DFT results

crystal & space group & method & remark & result & experiment \\
\hline
SrGeO3 & Pm-3m & HSE & - & calculated smallest direct gap 2.81 eV & smallest direct gap = 3.5 eV (cubic perovskite) \\
Au2 In1 Pd1 Sn2 & R3m & HSEsol & - & D(E) averaged from about 0.2 eV below to about 0.2 eV above E$_{F}$ 0.328 states/eV per atom & - \\
Zr2C & P-31m & PET-OMAD-S (machine-learned potential) & - & frequency of the lowest Γ-point optical mode (negative values denote imaginary frequencies) 132.8 1/cm & - \\
C1 Co1 Gd1 & P4$_{2}$/mmc & r²SCAN & - & largest on-site spin moment (sphere-integrated) 6.95 μ_B; energy by which the best altermagnetic configuration is favored over the best non-altermagnetic one -63 meV per magnetic atom & - \\
Zr2NiP2 & P63/mmc & r²SCAN & - & mean imaginary dielectric constant ε₂ due to interband transitions at wavelengths of 800 to 2500 nm 36 & - \\
amorphous Ge32As28Se40 & - & r²SCAN+rVV10 & a learned potential made the glass & harmonic specific heat at 100 K 0.220 J/g·K; harmonic specific heat at 150 K 0.268 J/g·K; harmonic specific heat at 200 K 0.291 J/g·K; harmonic specific heat at 250 K 0.304 J/g·K; harmonic specific heat at 300 K 0.311 J/g·K; harmonic specific heat at 400 K 0.319 J/g·K & - \\
Ta3 V8 W1 & P3m1 & r²SCAN & - & shear modulus 79.1 GPa; modulus of elasticity 212 GPa; Poisson's ratio (μ) 0.34; ρ 10.7 g cm⁻³; bulk modulus under hydrostatic loading 220 GPa; elastic anisotropy (universal index) 0.05 & - \\
Li1 S6 Y5 & C2/m & r²SCAN & - & shortest Li–S distance 2.68 angstrom; shortest Y–S distance 2.74 angstrom & - \\
Ir3 Y5 & P6$_{3}$/mcm & r²SCAN & - & ρ 9.07 g cm⁻³; E$_{hull}$ (compound itself excluded from the hull) 49 meV/atom; atomisation energy per atom 6.03 eV per atom; density of states at the Fermi energy 0.59 per eV per atom & - \\
fcc Pd (111) on trirutile MgSb$_{2}$O$_{6}$ (100), coincidence cell 2 & - & r²SCAN+rVV10 & - & shortest interfacial contact distance 2.01 angstrom; dipole potential step across the interface -1.49 eV & - \\
Cl7 Hg2 Rb3 & I4/mmm & r²SCAN+rVV10 & - & in-plane (ab) hole effective mass 0.63 mₑ & - \\
Pd8Al2Sn & C2/m & r²SCAN & - & E$_{f}$ -0.61 eV per atom & - \\